Experimental results

According to lab measurements, Rb3SbSe3 (P213, 28 atoms per cell, diffraction) has a volume of the conventional unit cell of 1050 Å³.

In the laboratory, LiTaO3 (rhombohedral R3c, R3c, hexagonal axes, Z = 6) shows a volume of the conventional unit cell of 317 Å³.